| Compound | Symmetry | Case | Theory | Remark | Result | measured |
|---|---|---|---|---|---|---|
| Ag2ZnGa | No. 123 | - | r2SCAN | - | average Bader volume of Ag 18.0 Å³; average Bader volume of Zn 13.2 Å³; average Bader volume of Ga 15.7 Å³ | - |
| Ca3AlAs3 | No. 62 | light: lamp, lifetime: 1, gap: HSE06, bands: semilocal, shift: 0.4 | AMSET (on r2SCAN's bands) | with an input set by hand | electron mobility in the cell 67.9 cm² V⁻¹ s⁻¹; μh in the photovoltaic cell 33.4 cm² V⁻¹ s⁻¹ | - |
| SrGeN2 | No. 15 | absolute temperature 300 K | r2SCAN | - | upper cut-off frequency enclosing 50% of the integrated spectral thermal conductivity κ(ω) for 100 nm grains 90 1/cm; upper cut-off frequency enclosing 90% of the integrated spectral thermal conductivity κ(ω) for 100 nm grains 252 1/cm | - |
| Cu3MoSe4 | No. 215 | - | r2SCAN | - | elastic shear modulus 17 GPa; Young's modulus E 44 GPa | - |
| Fe4O3F5 | Cm | - | r2SCAN+U | - | μ_0M_s 0.086 T | - |
| La6Pt2C | No. 14 | - | r2SCAN | - | V/N 29.1 Å^3/atom | - |
| germanium telluride | No. 166 | - | r2SCAN+rVV10 | - | elastic shear modulus 20 GPa; Young's modulus E 49 GPa | GeTe (R3m): shear modulus 20 GPa (resonant ultrasound spectroscopy at room temperature); GeTe (rhombohedral, R3m): Young's modulus 58.5 GPa (ceramic, 300 K, derived from ultrasonic sound velocities) |
| SnCd3STe3 | No. 6 | at the lattice parameters of SnGe3STe3 | r2SCAN | - | wavenumber of the lowest-lying optical phonon at the Brillouin zone centre (negative if imaginary) 34.86 1/cm | - |